| Formula | Space group | experiment | Functional | Remark | ΔHf [eV/atom] |
|---|---|---|---|---|---|
| SrIn | Fdd2 | - | r²SCAN | - | -0.56 |
| Mn₃Ir₈PtB₄ | R3m | - | r²SCAN | - | -0.34 |
| HfTaTi₂N₄ | Cmmm | - | GGA-PBEsol | - | -1.71 |
| SrGe₂S₃ | P3̄m1 | - | DFT-LDA | - | -0.94 |
| Ti₃Cu₄Ge₄ | Immm | - | r²SCAN | - | -0.33 |
| PtHg7As16 | P-1 | - | r2SCAN+rVV10 | - | 0.06 |
| Rb₃CaCe₃Se₈ | R3̄m | - | r2SCAN+rVV10 | - | -1.88 |
| fluorite-type PtAl₂ | Fm3̄m | formation enthalpy = -0.8706 eV/atom (quoted from the de Boer and Pretorius compilations) | DFT-LDA | - | -0.89 |
| ScPaBr₆ | C2/m | - | r2SCAN+rVV10 | - | -1.73 |
| Mg₂NiCuGa₄ | Amm2 | - | r²SCAN | - | -0.27 |
| CrPt8 | I4/mmm | - | r²SCAN | - | -0.17 |
| Sn₂Ge₉Si | P3m1 | - | r²SCAN | - | 0.05 |
| CsTlY₂S₄ | P6̄m2 | - | r2SCAN+rVV10 | - | -1.96 |
| UCo | I2₁3 | - | HSE | doubtful: it includes the strain energy of another functional's geometry | 0.01 |
| La₂CoSi₃ | P6/mmm | - | r²SCAN | - | -0.74 |
| Ga4Al2PSb5 | P3m1 | - | MS2 | doubtful: it includes the strain energy of another functional's geometry | -0.19 |
| Sn₂Te₃ | R3̄m | - | optB86b-vdW | doubtful: it includes the strain energy of another functional's geometry | -0.16 |
| AuInSn2 | P4mm | - | r²SCAN | - | 0.05 |
| Pb2Lu2O7 | Fd-3m | - | r²SCAN | - | -2.25 |
| In8P7Sb | P-4m2 | - | GGA-PBEsol | - | -0.17 |
| In2S3 | Cm | In2S3 (I41/amd): formation enthalpy = -355.8 kJ/mol (298 K) | r²SCAN | - | -0.73 |
| AlCrO4 | Cmmm | - | r2SCAN+U | - | -2.35 |
| PdAgCuSe₄ | Imma | - | GGA-PBEsol | doubtful: two programs disagree under PBEsol | -0.12 |
| VAu₄ | C2/m | - | PET-OMat-S (machine-learned potential) | - | -0.03 |
| YCuSi | P4/nmm | - | r²SCAN | - | -0.69 |
| La₄Ga₂O | I4/mmm | - | r²SCAN | - | -1.24 |
| A15 Cr₃Si | - | formation enthalpy = -33.7 kcal/mol (298 K) | PET-OMat-S (machine-learned potential) | - | -0.34 |
| Ba2SrIn2As2P2 | Cm | - | PBEsol+D3 | doubtful: it includes the strain energy of another functional's geometry | -0.85 |
| NiSbO₂ | C222₁ | - | GGA-PBEsol | - | -0.83 |
| Tl2Bi | P-3m1 | - | GGA-PBEsol | - | -0.01 |
| SrHPO₃·H₂O | P2₁/c | - | r2SCAN+rVV10 | - | -2.04 |
| Ra₂LuAmO₆ | Fm3̄m | - | r²SCAN | - | -3.15 |